Task: estimate the r²SCAN result for trigonal In4NPAs2 [P3m1] (+1.5% biaxial strain in the (10-10) plane).
Answer: lattice constant c 13.67 Å, density 5.482 g/cm³, mean distance to the nearest neighbour 2.443 Å, shortest distance from In to its first shell of neighbours 2.176 Å, longest distance from In to its first shell of neighbours 2.677 Å and strain normal to the (10-10) plane -1.320 %

Task: estimate the r²SCAN result for TiVO4 [I41md] (+2% uniaxial strain along [100]).
Answer: lattice constant c 5.828 Å, density 4.380 g/cm³, mean distance to the nearest neighbour 1.854 Å, shortest distance from V to its first shell of neighbours 1.820 Å and longest distance from V to its first shell of neighbours 2.045 Å

Q: What does HSE06+D3 give for tetragonal magnesium telluride [P4/nmm] (remark: doubtful: two programs disagree under rev-vdW-DF2)?
A: The lattice constant c is 5.563 Å.

Task: estimate the GGA-PBEsol result for Pt4NiCu3 [P4/mmm] (+3% uniaxial strain along [100]).
Answer: lattice constant c 6.998 Å, density 16.13 g/cm³, mean distance to the nearest neighbour 2.585 Å, shortest distance from Ni to its first shell of neighbours 2.577 Å, longest distance from Ni to its first shell of neighbours 2.753 Å and mean transverse strain -1.162 %

Experimentally, unstrained COS (F0_2, R3m) has a = 6.21, c = 5.87 Å (below 135 K).
Q: What does HSE06+D3 give for rhombohedral carbonyl sulfide [R3m] (+2% biaxial strain in the (10-10) plane)?
A: The lattice constant c is 6.002 Å, the density is 1.413 g/cm³, the mean distance to the nearest neighbour is 1.290 Å, the shortest distance from S to its first shell of neighbours is 1.547 Å and the longest distance from S to its first shell of neighbours is 1.547 Å.

Task: estimate the r²SCAN result for hexagonal Mg12Zn2In3Ga [P-6] (+1% biaxial strain in the (10-10) plane).
Answer: lattice constant c 6.809 Å, density 3.642 g/cm³, mean distance to the nearest neighbour 2.873 Å, shortest distance from In to its first shell of neighbours 2.912 Å, longest distance from In to its first shell of neighbours 3.405 Å and strain normal to the (10-10) plane -0.770 %

Q: What does HSE06 give for tetragonal MgCd4O5 [I4/m] (+1% biaxial strain in the (100) plane)?
A: The lattice constant c is 4.666 Å, the density is 7.370 g/cm³, the mean distance to the nearest neighbour is 2.221 Å, the shortest distance from O to its first shell of neighbours is 2.144 Å, the longest distance from O to its first shell of neighbours is 2.497 Å and the strain normal to the (100) plane is -1.006 %.

Q: What does r²SCAN give for tetragonal MgHgC4N4S4 [I-4] (remark: doubtful: two programs disagree under PBEsol)?
A: The lattice constant c is 4.430 Å.

Q: What does r²SCAN give for monoclinic RbBe2F5 [C2] (remark: doubtful: two programs disagree under PBEsol)?
A: The lattice constant c is 6.157 Å.

Q: What does r²SCAN give for rhombohedral Sr2PtPd3 [R-3m] (+1.6% biaxial strain in the (10-10) plane)?
A: The lattice constant c is 13.77 Å, the density is 9.331 g/cm³, the mean distance to the nearest neighbour is 2.911 Å, the shortest distance from Sr to its first shell of neighbours is 3.198 Å, the longest distance from Sr to its first shell of neighbours is 3.451 Å and the strain normal to the (10-10) plane is -1.459 %.

When unstrained Sr2VO4 (tetragonal K2NiF4-type, I4/mmm) is measured, a = 3.835, c = 12.565 Å (ceramic, powder diffraction).
Task: estimate the r²SCAN result for α-Sr2VO4 [I4/mmm] (+3% biaxial strain in the (001) plane) (remark: doubtful).
Answer: lattice constant c 12.37 Å, shortest distance from Sr to its first shell of neighbours 2.476 Å and strain normal to the (001) plane -2.626 %